Calculated properties

| formula | space group | system | method | remark | result | experiment |
|---|---|---|---|---|---|---|
| Ba2SrIn2O6 | I4/mmm | - | r²SCAN | - | 298 K rms displacement ⟨u_c²⟩^(1/2) of oxygen atoms 0.124 Å; u$_{rms}$,⊥c(O, 298 K) 0.109 Å | - |
| Li$_{6}$V$_{2}$OF$_{11}$ | P1, no. 1 | - | r2SCAN+U | - | avg. Bader charge (Li) 0.92 e; avg. Bader charge (V) 2.21 e; avg. Bader charge (O) -1.06 e; avg. Bader charge (F) -0.81 e | - |
| Y5AgAu2 | I4/mcm | - | r²SCAN | - | electron count per formula unit in the interstitial region 0.13 | - |
| Y3ScO6 | Cmc21 | neutral F interstitial, 40-atom cell, from the pure elements | SevenNet-l3i5 (machine-learned potential) | - | formation energy -1.71 eV | - |
| ferroelectric orthorhombic hafnium oxide | - | O-site F adjacent to a vacancy on the Hf sublattice | r²SCAN | F_O–v_Hf can rearrange into a lower defect | E(d = 4.8 Å) − E(nearest pair) for q = -3 (lowest found) 0.83 eV; E(d = 4.94 Å) − E(nearest pair) for q = -3 (lowest found) 0.95 eV | - |
| PbLa2F8 | C2/m | - | r²SCAN | - | lanthanum 4f occupation number per atom 0.2; band center ε_4f − E$_{VBM}$ of occupied La states -2.36 eV; fluorine 2p occupation number per atom 5.5; band center ε_2p − E$_{VBM}$ of occupied F states -2.33 eV | - |
| double perovskite Ca$_{2}$ScSbO$_{6}$ | - | Sc-site Zr, Δμ at the growth limit of lowest defect ΔH$_{f}$ | r2SCAN with HSE06 band edges | - | defect formation energy with E$_{F}$ halfway between the VBM and CBM -0.44 eV | - |
| rocksalt lanthanum phosphide | - | - | r2SCAN+rVV10 | - | C11 177 GPa; C12 28.9 GPa; C44 36.6 GPa | - |
| Ce2TaS6 | P21/c | - | r²SCAN | - | Ce spin moment magnitude (with SOC) 0.56 μB; net spin magnetic moment including spin–orbit interaction 0.97 μB per formula unit | - |
| Pd$_{3}$AuSn$_{6}$ | R$\bar{3}$m, no. 166 | - | r²SCAN | - | 4d-projected local density of states at the Fermi level per eV per palladium atom 0.18; 5d-projected local density of states at the Fermi level per eV per gold atom 0.10; 5s-projected local density of states at the Fermi level per eV per tin atom 0.087; 5p-projected local density of states at the Fermi level per eV per tin atom 0.33 | - |
| Cd7(HPO4)2(PO4)2(SeO3)2 | P21/c | - | r²SCAN | - | selenium 4p occupation number per atom 2.1; band center ε_4p − E$_{VBM}$ of occupied Se states -4.74 eV; oxygen 2p occupation number per atom 5.1; band center ε_2p − E$_{VBM}$ of occupied O states -2.90 eV | - |
| YGa$_{3}$(BO$_{3}$)$_{3}$(OH)$_{3}$ | R3, no. 146 | - | r²SCAN | - | bulk elastic modulus 147 GPa | - |
| Sr2Sc2(B2O5)(BO3)2 | P-1 | - | r2SCAN+rVV10 | - | modulus of rigidity (G) 53 GPa; Young's modulus 138 GPa | - |
| Ba$_{5}$Au$_{4}$ | P2$_{1}$/c, no. 14 | - | r²SCAN | - | Fermi-level density of states 0.68 per eV per atom | - |
| BaSbTe$_{3}$ | P2$_{1}$2$_{1}$2$_{1}$, no. 19 | - | HSEsol | - | E$_{f}$ -0.90 eV per atom | - |
| Pb6S2SeTe3 | C2/m | - | LAK | doubtful | average electron effective mass 0.18 m0 | - |
| amorphous Zr67Hf25Ta8 oxide | - | - | r2SCAN+rVV10 | a learned potential made the glass | electronic dielectric constant 4.69; static permittivity ε$_{s}$ 24.3 | - |
| 15R-zinc sulfide | R3m, no. 160 | [1$\bar{1}$00] axis strained by -4.5%, remaining dimensions unchanged | HSE06 | - | calculated smallest direct gap 3.457 eV | unstrained ZnS (sphalerite, F-43m): band gap 3.54 eV (298 K) |
| Si2ON2 | Cmc21 | at 300 K | r²SCAN | - | median heat-carrier MFP 220 nm; thermal-conductivity-weighted median phonon group velocity 5.4 km/s; median τ$_{ph}$ (heat carriers) 37 ps | - |
| SrAl2O4 | P21/m | - | PBEsol | - | E$_{f}$ -3.12 eV per atom | SrAl2O4 (P21): formation enthalpy -554.98 kcal/mol (298 K) |
| Ga(SO$_{4}$)F | P$\bar{1}$, no. 2 | at a temperature of 600 K | r²SCAN | - | lattice thermal conductivity κ$_{L}$ 2.3 W/m·K; lattice contribution to thermal conductivity in the isotopically pure limit 2.3 W/m·K; phonon thermal conductivity for a grain size of 100 nm 2.1 W/m·K; thermal diffusivity α (lattice only) 0.73 mm²/s; C$_{V}$ 3.12 MJ/(m³ K); heat-capacity-weighted relative anharmonic linewidth (% of phonon frequency) 4.4 | - |
| LaY$_{7}$V$_{8}$O$_{32}$ | I$\bar{4}$, no. 82 | - | r2SCANh | - | net spin moment 0.00 Bohr magnetons per atom | - |
| monoclinic gallium(III) sulfide | - | - | r²SCAN | - | ⟨V$_{Bader}$⟩(Ga) 12.6 Å3; ⟨V$_{Bader}$⟩(S) 28.0 Å3 | - |
| NdPdGa$_{6}$ | P4/mmm, no. 123 | - | SevenNet-l3i5 (machine-learned potential) | without LO-TO splitting | highest optical phonon frequency at Γ 235 cm-1 | - |
| molybdenum ditelluride | Pmn2$_{1}$, no. 31 | - | r2SCAN+rVV10 | - | modulus of rigidity (G) 15.3 GPa; Young's modulus 40.7 GPa; lateral contraction ratio ν 0.33; mass per unit volume 7.46 g/cm3; B 27.8 GPa; universal elastic anisotropy index 39 | MoTe2 (P63/mmc): bulk modulus 39.41 GPa (powder, synchrotron X-ray diffraction in a diamond anvil cell); MoTe2 (hexagonal, P63/mmc): density 7.7 g/cm³ (298 K) |
| (1 1 6) NbNi$_{5}$Cu$_{2}$ surface | I4/mmm, no. 139 | ISPIN = 1 | r²SCAN | - | γ$_{surf}$ 2.25 J/m^2 | - |
| TaZrGe2Sb2 | P4mm | - | r²SCAN | - | mean interband ε″ (800–2500 nm) 17 | - |
| Tl$_{2}$CrCl$_{4}$ | I4/mmm, no. 139 | - | r2SCAN+U+rVV10 | - | total DOS at the Fermi energy calculated with SOC 0.10 per eV per atom | - |
| Mg$_{3}$WO$_{6}$ | P2$_{1}$/c, no. 14 | - | r2SCAN shifted to the HSE06 gap | - | RI (long-wavelength limit) 2.05; high-frequency relative permittivity 4.20; n at 589 nm 2.11; long-wavelength Δn 0.060; Δn at 589 nm 0.071; V$_{d}$ 24 | - |
| Rb$_{3}$Sr$_{2}$UO$_{6}$ | C2/m, no. 12 | - | r2SCAN+U | - | single-axis rms displacement u$_{rms}$ (Rb, 0 K) 0.050 Å; single-axis rms displacement u$_{rms}$ (Sr, 0 K) 0.039 Å; single-axis rms displacement u$_{rms}$ (U, 0 K) 0.027 Å; single-axis rms displacement u$_{rms}$ (O, 0 K) 0.060 Å | - |
| Zr$_{2}$PdPt$_{3}$Si$_{4}$ | P$\bar{4}$m2, no. 115 | - | r²SCAN | - | C11 232 GPa; C12 147 GPa; C13 179 GPa; C33 244 GPa; C44 43.3 GPa; C66 50.3 GPa | - |
| BaCa2F6 | C2/m | - | r²SCAN | - | avg. on-site spring constant k of Ba 105 N/m; avg. on-site spring constant k of Ca 169 N/m; avg. on-site spring constant k of F 76 N/m | - |